DFT results

PdI4Cl2 [I4_1md, #109]; DFT-PBE; volume per atom 120.6 Å3/atom
LuAgSe2 [R-3m, #166]; DFT-r2SCAN; volume per atom 29.0 Å3/atom
δ-Pd2Al3; r2SCAN+rVV10; volume per atom 15.8 Å3/atom
ThBeAlSi2 [P3m1, #156]; DFT-r2SCAN; volume per atom 19.7 Å3/atom
InTe [Fm-3m]; DFT-r2SCAN; volume per atom 30.2 Å3/atom; vs experiment: volume = 29.22 Å³/atom (diffraction)
ferric phosphate [C2, #5]; DFT-r2SCAN; volume per atom 18.5 Å3/atom; vs experiment: FePO4 (P3121): volume = 13.73 Å³/atom (diffraction)
Ta2MoVC4 [C2/m, #12], ε_biax = +1% in the (001) plane; MACE-MPA-0 (machine-learned potential); volume per atom 10.6 Å3/atom
LaSb2Te [Cmcm]; r2SCAN+rVV10; volume per atom 31.5 Å3/atom
NaBa3TaO6 [R-3c]; r2SCANh; volume per atom 16.5 Å3/atom
silver gallium telluride [I-42d, #122]; r2SCAN+rVV10; volume per atom 30.1 Å3/atom; vs experiment: volume = 29.51 Å³/atom (diffraction)
CuHg2InSe4 [I-42m, #121]; DFT-r2SCAN; volume per atom 27.0 Å3/atom
Li2Ca [I4/mmm, #139]; DFT-r2SCAN; volume per atom 28.4 Å3/atom; vs experiment: Li2Ca (Fd-3m): volume = 28.94 Å³/atom (diffraction)
MoSi3C4 [P3m1, #156]; DFT-PBEsol; volume per atom 10.9 Å3/atom
LiBeVO4 [Cmcm, #63]; DFT-r2SCAN; volume per atom 9.8 Å3/atom
chalcopyrite copper gallium sulfide; MACE-MPA-0 (machine-learned potential); volume per atom 19.2 Å3/atom; vs experiment: volume = 18.75 Å³/atom (diffraction)
CoPt2NiGe4 [Pm, #6], +0.8% axial strain in the [100] direction; PET-OMat-S (machine-learned potential); volume per atom 15.2 Å3/atom